MgZr5N6 (C2/m, #12), dilute Si solute by DFT-r2SCAN (remark: it replaces Zr) -> E_sol at the solubility limit 3.77 eV, solute-induced volume change -4.7 Å³ per solute atom
Y4RuNi3 (P4/mmm, #123) by PET-OMat-S (machine-learned potential) -> lowest ω_opt(Γ) (< 0 if imaginary) 47.29 1/cm
β-Ga2O3 (C2/m), -2.4% uniaxial strain along [100] by GFN1-xTB (tight binding) -> volume per atom 11.1 Å³ per atom [expt.: unstrained Ga2O3 (C2/m): volume = 10.44 Å³/atom (273 K, diffraction)]
T2-MgAl2C2 (P-3m1, #164), Sc-for-Mg substitution (ScMg) by r²SCAN with HSE06 band edges (remark: further charges may be stable) -> no. of unpaired electrons for defect charge +1 0.00, no. of unpaired electrons for defect charge 0 1